Computed values

black dioptase (copper metasilicate) / r²SCAN / largest sphere-integrated spin magnetic moment: 0.67 μ_B
NaMg2VF8 (Cmmm) / HSE06 / computed band gap: 3.60 eV
SrCaAg2As2 (P-3m1) / r²SCAN / mean force-constant self-term for Sr: 60 N/m / mean force-constant self-term for Ca: 55 N/m / mean force-constant self-term for Ag: 74 N/m / mean force-constant self-term for As: 98 N/m
HgZnI2 (Cmme) / r2SCAN+rVV10 / computed band gap: 2.10 eV
Nd3S4 (I4/mmm) / r2SCAN, at 300 K with vibrations / r2SCAN volume at room temperature including vibrational effects: 26.99 Å³ per atom [lab value: Nd3S4 (I-43d): volume = 22.13 Å³/atom (diffraction)]
R-3m Bi2Te3 (0001) grown on Pm-3m SrTiO3 (110) / r2SCAN+rVV10 / ideal work of separation: 0.32 J m-2 / shortest interatomic distance across the interface: 3.20 Å / interface dipole: 0.04 eV
C2221 Y3TaO7(100) on F-43m ScNiSb(110) / r2SCAN+rVV10 with HSE06 band edges / valence band offset ΔEv (positive if lower in ScNiSb): -3.85 eV / conduction band offset ΔEc (positive if lower in ScNiSb): 0.86 eV
Gd3LuV4O16 (C222) / r²SCAN / magnetic moment per atom: 0.29 μB per atom
RbLiHgBr4 (P21/m) / r2SCAN+rVV10 / electric field gradient Vzz at Rb: -1.13 ×10²¹ V/m² / electric field gradient asymmetry η at the rubidium nucleus: 0.30 / magnitude of the Rb quadrupole coupling constant: 3.65 MHz / highest zero-field quadrupole resonance frequency of the Rb nuclei: 1.85 MHz / electric field gradient Vzz at Li: -0.022 ×10²¹ V/m²
AlTa2O6 (P42/mnm) / HSE06 / computed band gap: 1.47 eV
Ta3AlC2 (P63/mmc) / r2SCAN with spin–orbit coupling (remark: The undoped crystal's own electrons and holes change the coefficient by 10 μV/K or more up to 10²⁰ per cm³ at 300 K, up to 10²¹ at 600 K and up to 10²¹ at 900 K, and the second set's often at heavier doping and lower temperature too. Those values, of which some even have their sign reversed, hang on the overlap, and on giving electrons and holes the same relaxation time. r2SCAN can close a real gap. HSE06 gives these bands no gap) / thermopower S (undoped, T = 300 K): -14 uV/K / thermopower S (undoped, T = 600 K): -15 uV/K / thermopower S (undoped, T = 900 K): -14 uV/K
tin diselenide (I-42d) / PBEsol / lowest zone-center optical phonon frequency (negative if imaginary): 28.76 cm⁻¹
P213 FeSi (110) on a F-43m AlP (110) substrate / r2SCAN+rVV10 with HSE06 band edges / valence band offset ΔEv (positive if lower in AlP): 1.19 eV / conduction band offset ΔEc (positive if lower in AlP): 0.38 eV
MgAu2Zn2 (I4/mmm) / r²SCAN / DOS(EF) (with SOC): 0.29 per eV per atom
Sr4Ta3O10 (I4/mmm) / r²SCAN / luminous transmittance of a 10 nm thick film: 91 % / bandwidth of hyperbolic dispersion: 0.00 eV / ⟨ε2^inter⟩ (800–2500 nm): 9.2
Zn2(O2)F4 (C2/m) / r2SCAN+rVV10 / electron effective mass along [100]: 3.2 m0 / me*[010]: 7.1 m0
Co2CuAl4 (R-3m) / optPBE-vdW / ΔEf: -0.42 eV atom⁻¹
wurtzite gallium nitride (P63mc), S-H pair (S_N–H_i) / HSE06 / total spin moment for q = +2: 0 μ_B / total spin moment for q = 0: 0 μ_B
thulium pentaphosphide (P21/m) / r2SCAN with spin–orbit coupling (remark: The undoped crystal's own electrons and holes change the coefficient by 10 μV/K or more up to 10¹⁹ per cm³ at 600 K and up to 10²⁰ at 900 K, and the second set's often at heavier doping and lower temperature too. Those values, of which some even have their sign reversed, hang on the gap, and on giving electrons and holes the same relaxation time. r2SCAN usually makes a gap too narrow. In the DFT code and without spin-orbit coupling, HSE06 gives these bands a gap of 0.69 eV) / Seebeck coefficient α (undoped, direction of maximum σ, T = 300 K): -166 uV/K / Seebeck coefficient α (undoped, direction of maximum σ, T = 600 K): -130 uV/K / Seebeck coefficient α (undoped, direction of maximum σ, T = 900 K): -125 uV/K / undoped Seebeck coefficient along the second-best conducting direction at room temperature: -347 uV/K / undoped Seebeck coefficient along the second-best conducting direction at 600 K: -247 uV/K / undoped Seebeck coefficient along the second-best conducting direction at 900 K: -213 uV/K
C5H4N2O2 (P21/m), at 2 gigapascals / rVV10 / atomic volume: 8.8 Å³ per atom [lab value: C5H4N2O2 (P21/m) at ambient pressure: volume = 10.17 Å³/atom (293 K, diffraction)]
K4BeBi2 (R-3m) / r2SCAN shifted to the HSE06 gap with spin–orbit coupling / computed optical absorption onset relative to Eg: 0.84 eV / energy at which direct absorption first reaches 10 per micrometre: 1.86 eV / coefficient of direct absorption for 589 nm light: 12 per μm / ideal solar cell efficiency for a 0.5 μm thick absorber with direct absorption only: 11.7 %
Pb10ZnCr6Si2O32F2 (P-1) / r²SCAN / ⟨V_Bader⟩(Pb): 21.7 Å³ / ⟨V_Bader⟩(Zn): 8.6 Å³ / ⟨V_Bader⟩(Cr): 7.1 Å³ / ⟨V_Bader⟩(Si): 2.9 Å³ / ⟨V_Bader⟩(O): 15.2 Å³ / ⟨V_Bader⟩(F): 13.2 Å³
y-yttrium disilicate / r2SCAN (on a learned potential's structures, which DFT didn't relax again where its forces were small, with any size correction from that potential's own relaxations) / Em (Cu_i, lowest-barrier path): 0.788 eV
K3Ni2F7 (I4/mmm), at 300 K / r2SCAN+U / lattice thermal conductivity κL: 2.7 W/(m·K) / phonon thermal conductivity of the isotopically pure crystal: 2.8 W/(m·K) / lattice thermal conductivity at a grain size of 100 nm: 2.3 W/(m·K) / lattice thermal diffusivity αL: 1.0 mm²/s / isochoric heat capacity Cv: 2.62 MJ/(m³ K) / heat-capacity-weighted anharmonic linewidth-to-frequency ratio in percent: 4.1
TiV2Mo2 (Cmcm) / r²SCAN / atomic volume: 14.7 Å³ per atom
TaVW4 (P4/mmm) / r²SCAN / magnitude of the V quadrupole coupling constant: 0.622 MHz / highest zero-field quadrupole resonance frequency of the V nuclei: 0.133 MHz
CaFeV(P2O7)2 (P1) / r2SCAN+U / G-modulus: 43.3 GPa / E: 107 GPa / transverse contraction ratio: 0.23 / ρ: 3.12 g cm⁻³ / bulk modulus B: 61.6 GPa / universal anisotropy index A^U: 0.88
monoclinic HfO2 (P21/c), Si on Hf's site next to interstitial F / HSE06 (remark: Si_Hf–F_i(+2) can rearrange into a lower defect; Si_Hf–F_i can rearrange into a lower defect; the host may rearrange around Si_Hf–F_i(+2); F_i(+1) can rearrange into a lower defect; F_i can rearrange into a lower defect) / E_bind for Fermi level at the host's own trapped hole's level (positive means attraction): 0.32 eV
Au (Fm-3m), +1.5% uniaxial strain along [111], other dimensions held / HSE06 / density of states within about 0.2 eV of the Fermi energy: 0.237 states/eV per atom / ⟨vF⟩: 16.26 10⁵ m/s / E_strained − E_unstrained: 2.732 meV/atom / applied uniaxial stress (σ > 0 for tension): 2.838 GPa
GaBN2 (P-4m2) / RPA@r2SCAN (remark: doubtful: the cell and its end members may not have kept one structure) / mixing energy relative to GaN and BN in the F-43m structure: 359.2 meV/atom
Sr3CrTi2O9 (C2/m) / r2SCAN+U / ⟨V_Bader⟩(Sr): 15.3 Å³ / ⟨V_Bader⟩(Cr): 6.6 Å³ / ⟨V_Bader⟩(Ti): 6.6 Å³ / ⟨V_Bader⟩(O): 12.2 Å³
Ag3NSeO3 (R3c), Cl substituting for O (Cl_O), assuming phase equilibrium with the bulk decomposition products / r2SCAN with HSE06 band edges (remark: further charges may be stable) / formation energy at the VBM for charge state 0: 2.22 eV / formation energy at the VBM for charge state -1: 2.77 eV